{"formula": "ScZrPtZn", "sg": "Pmmm, no. 47", "xc": "DFT (r2SCAN)", "average volume per atom [Å³/atom]": 18.2}
{"formula": "La₆Mn₂InGaS₁₄", "sg": "P3, no. 143", "case": "spins ferromagnetic", "xc": "DFT (r2SCAN)", "average volume per atom [Å³/atom]": 23.6}
{"formula": "Sc₂O₃", "sg": "P6₃mc, no. 186", "case": "at 12 GPa", "xc": "CHGNet 0.3.0 (machine-learned potential)", "average volume per atom [Å³/atom]": 10.6, "experiment": "Sc2O3 (Ia-3) at ambient pressure: volume 11.92 Å³/atom (diffraction)"}
{"formula": "Tl₂Mg₃Br₈", "sg": "C2/m, no. 12", "xc": "r2SCAN+rVV10", "average volume per atom [Å³/atom]": 31.3}
{"formula": "ZnCd₂HgSe₄", "sg": "Cm, no. 8", "xc": "hybrid DFT (HSE06)", "average volume per atom [Å³/atom]": 27.6}
{"formula": "MoCu₂Al", "sg": "P6₃/mmc, no. 194", "xc": "DFT (PBEsol)", "average volume per atom [Å³/atom]": 13.5}
{"formula": "B₄PAsSb₂", "sg": "I-42m, no. 121", "case": "+1.5% biaxial strain in the (001) plane", "xc": "TM", "average volume per atom [Å³/atom]": 15.2}
{"formula": "CaTi₂In₄", "sg": "I4/mmm, no. 139", "xc": "rev-vdW-DF2", "average volume per atom [Å³/atom]": 22.3}
{"formula": "α-V₂O₅", "xc": "DFT (PBEsol)", "average volume per atom [Å³/atom]": 12.7, "experiment": "volume 12.80 Å³/atom (292 K, diffraction)"}
{"formula": "TiTaMo₆", "sg": "Amm2, no. 38", "xc": "DFT (r2SCAN)", "average volume per atom [Å³/atom]": 15.9}
{"formula": "Nb₆IrAl", "sg": "Pm-3, no. 200", "xc": "HSE12", "average volume per atom [Å³/atom]": 16.9}
{"formula": "Cr₃TeSe₃", "sg": "P6₃/m, no. 176", "xc": "DFT (r2SCAN)", "average volume per atom [Å³/atom]": 24.4}
{"formula": "NpPt₅Si", "sg": "P4/mmm, no. 123", "xc": "DFT (r2SCAN)", "average volume per atom [Å³/atom]": 16.8}
{"formula": "Ba₃In₂Sn₃", "sg": "Cmcm, no. 63", "xc": "r2SCAN+rVV10", "average volume per atom [Å³/atom]": 34.3}
{"formula": "Li₂RuAl", "sg": "Fm-3m, no. 225", "xc": "DFT (r2SCAN)", "average volume per atom [Å³/atom]": 12.5}
{"formula": "V₂In₃", "sg": "C2/m, no. 12", "xc": "DFT (PBEsol)", "average volume per atom [Å³/atom]": 18.6}
{"formula": "Cu₂SnS₃", "sg": "Fdd2, no. 43", "xc": "DFT (PBEsol)", "average volume per atom [Å³/atom]": 19.5, "experiment": "Cu2SnS3 (Cc): volume 20.06 Å³/atom (293 K, diffraction)"}
{"formula": "chalcopyrite NaPN2", "sg": "I-42d", "xc": "GAM", "average volume per atom [Å³/atom]": 11.0, "experiment": "volume 10.78 Å³/atom (diffraction)"}
{"formula": "Pd₄Au₄Ag", "sg": "I4/mmm, no. 139", "xc": "DFT (PBEsol)", "average volume per atom [Å³/atom]": 15.8}
{"formula": "CoCu₆Al₇", "sg": "P2/m, no. 10", "case": "-0.75% biaxial strain in the (001) plane", "xc": "DFT (r2SCAN)", "average volume per atom [Å³/atom]": 12.6}
{"formula": "PbLuF₅", "sg": "C2/c, no. 15", "xc": "DFT (r2SCAN)", "average volume per atom [Å³/atom]": 13.6}
{"formula": "Sc₂AsPO₆", "sg": "R3m, no. 160", "xc": "MS1", "average volume per atom [Å³/atom]": 14.8}
{"formula": "MgNb₂Ni₃", "sg": "P4/mmm, no. 123", "case": "-1.6% biaxial strain in the (001) plane", "xc": "DFT (r2SCAN)", "average volume per atom [Å³/atom]": 13.7}
{"formula": "TaNb₃AsP₃", "sg": "Cm, no. 8", "xc": "DFT (r2SCAN)", "average volume per atom [Å³/atom]": 16.3}